Within PBEsol, wurtzite InAs (space group P63mc) is found to have a lowest zone-center optical phonon frequency (negative if imaginary) of 37.03 1/cm, an in-plane (⊥ c) coefficient of linear thermal expansion at 300 K of 4.624 ×10⁻⁶ K⁻¹, a c-axis coefficient of thermal expansion (CTE) at 300 K of 5.175 ×10⁻⁶ K⁻¹, a mean Gruneisen parameter ⟨γ⟩ (300 K) of 0.571, an isobaric heat capacity Cp at T = 300 K of 47.70 J/(mol K) and a 298.15 K entropy of 78.78 J/(mol K). As measured, InAs (F-43m) has a linear thermal expansion coefficient of 5.3 10⁻⁶/K (298 K), a Grüneisen parameter of 0.57 (high-temperature value, thermal expansion), a heat capacity of 48 J/(mol K) (298 K) and a standard entropy of 75.7 J/(mol K) (single crystal, 298 K). As measured, InAs (zincblende, F-43m) has a linear thermal expansion coefficient of 5.3 10⁻⁶/K.
Within PBEsol+DMFT, Ru3Al (space group #225) (keeping the Fe3Al lattice) is found to have an electronic specific heat coefficient of 14.304 mJ/(mol K²).
Mg4Au2Ga (space group #166) was studied in r2SCAN, where its E_above_hull equals 34 meV/atom, its energy of cohesion equals 2.78 eV atom⁻¹, its electronic DOS g(EF) equals 0.33 per eV per atom, its bare linear specific-heat coefficient γb equals 5.46 mJ/(mol K²), its calculated density equals 6.85 g cm⁻³ and its energy of formation including the spin-orbit interaction equals -0.433 eV atom⁻¹.
Within r2SCAN+rVV10, PtTe2 (space group #186) is found to have an E_above_hull of 13 meV/atom, an energy of cohesion of 4.12 eV atom⁻¹, an electronic DOS g(EF) of 0.30 per eV per atom, a bare linear specific-heat coefficient γb of 2.13 mJ/(mol K²), a calculated density of 9.43 g cm⁻³ and an energy of formation including the spin-orbit interaction of -0.389 eV atom⁻¹. Measurements on PtTe2 (P-3m1) find a formation enthalpy of -81 kJ/mol, or -0.28 eV/atom (powder, 298.15 K, calorimetry). Measurements on PtTe2 (moncheite, P-3m1) find a density of 10.16 g/cm³.
Nb5Te2 (space group #139) was studied in PBEsol+DMFT, where its electronic specific heat coefficient equals 16.121 mJ/(mol K²).
SrLaCuGe3 (space group Fmmm) was studied in r2SCAN, where its E_above_hull equals 12 meV/atom, its energy of cohesion equals 4.25 eV atom⁻¹, its electronic DOS g(EF) equals 0.44 per eV per atom, its bare linear specific-heat coefficient γb equals 6.24 mJ/(mol K²) and its calculated density equals 6.08 g cm⁻³.
CdGa4P4S (space group R3m) was studied in r2SCAN, where its 50 K vibrational entropy equals 28 J/(mol K), its 100 K vibrational entropy equals 86 J/(mol K), its 200 K vibrational entropy equals 194 J/(mol K), its 298 K vibrational entropy equals 277 J/(mol K), its 600 K vibrational entropy equals 440 J/(mol K) and its 1000 K vibrational entropy equals 564 J/(mol K).
Within r2SCAN+rVV10, Cs2CdBr2Cl2 (space group #139) is found to have a 50 K vibrational entropy of 73.5 J/(mol K), a 100 K vibrational entropy of 161.0 J/(mol K), a 200 K vibrational entropy of 270.2 J/(mol K), a 298 K vibrational entropy of 338.1 J/(mol K), a 600 K vibrational entropy of 458.5 J/(mol K) and a 1000 K vibrational entropy of 547.4 J/(mol K).
Mg6ZrO8 (space group #225) was studied in r2SCAN, where its 50 K vibrational entropy equals 4 J/(mol K), its 100 K vibrational entropy equals 34 J/(mol K), its 200 K vibrational entropy equals 138 J/(mol K), its 298 K vibrational entropy equals 240 J/(mol K), its 600 K vibrational entropy equals 464 J/(mol K) and its 1000 K vibrational entropy equals 646 J/(mol K).
Zr2Fe (space group #12) was studied in r2SCAN, where its E_above_hull equals 119 meV/atom, its energy of cohesion equals 5.33 eV atom⁻¹, its electronic DOS g(EF) equals 0.77 per eV per atom, its bare linear specific-heat coefficient γb equals 5.46 mJ/(mol K²) and its calculated density equals 6.87 g cm⁻³.
The (10-10) surface of Mg4Rh2Ag3 (space group P-3m1) (7.7 Å film) was studied in PBEsol+DMFT, where its electronic specific heat coefficient equals 8.415 mJ/(mol K²).
Within r2SCAN, Cu2Ga2TeSe3 (space group C2) is found to have a 50 K vibrational entropy of 40.8 J/(mol K), a 100 K vibrational entropy of 112.0 J/(mol K), a 200 K vibrational entropy of 223.2 J/(mol K), a 298 K vibrational entropy of 297.6 J/(mol K), a 600 K vibrational entropy of 433.6 J/(mol K) and a 1000 K vibrational entropy of 534.4 J/(mol K).